composition	Néel temperature (experimental) [K]
Cu2V2O7 (Fdd2, from the magnetisation, on a polycrystal)	35